Formula & Symmetry & Case & Functional & Remark & Result & experimental value \\
\hline
Na2TiWO6 & P4mm & - & HSE06 & - & calculated band gap 2.95 eV & - \\
V2PdAu & P4/mmm & on the lattice of V2PdCu & HSEsol & - & calculated band gap 0.00 eV & - \\
Cu$_3$VTe$_3$Se & No. 160 & - & r²SCAN & - & gap slope with pressure -9.5 meV/GPa; calculated gap slope with log volume 0.34 eV; calculated least direct gap slope with log volume -0.07 eV; hydrostatic bulk modulus 35.5 GPa & - \\
CoMoIrRh & No. 47 & - & HSE06 & - & lowest optical phonon at the zone centre (negative if imaginary) 113.5 cm⁻¹ & - \\
MgZnSn$_2$As$_4$ & No. 82 & - & vdW-DF2 & - & volume 29.7 Å³/atom & - \\
Tl$_4$GaI$_5$ & No. 79 & - & r2SCAN+rVV10 & - & energy above hull 56 meV/atom; cohesive energy 2.58 eV/atom; density 6.24 g/cm³; formation energy with spin-orbit coupling -0.543 eV/atom & - \\
Ga$_4$NSb$_3$ & No. 25 & - & HSEsol & - & calculated band gap 0.00 eV & - \\
hexagonal GeO$_2$ & - & -1.5% biaxial strain in the (0001) plane & HSE06 & without LO-TO splitting & top optical phonon 969 cm-1 & unstrained GeO2 (P3121): highest zone-centre phonon = 960 cm⁻¹ (Raman) \\
Y$_2$AlSi$_2$ & No. 71 & - & r²SCAN & - & root-mean-square Fermi velocity 5.20 10⁵ m/s & - \\
ScZrCu10 & Pmmm & - & r²SCAN & - & states at the Fermi level 0.73 per eV per atom & - \\
ZrPd$_6$Ga & No. 38 & +1% biaxial strain in the (001) plane & r²SCAN & - & lattice constant a 7.927 Å; lattice constant b 5.658 Å; lattice constant c 16.63 Å; density 10.68 g/cm³; mean distance to the nearest neighbour 2.739 Å; shortest distance from Pd to its first shell of neighbours 2.651 Å & - \\
Bi$_{2}$ZnSr & I4/mmm & - & GGA-PBEsol & - & net moment 0.00 μB/atom & - \\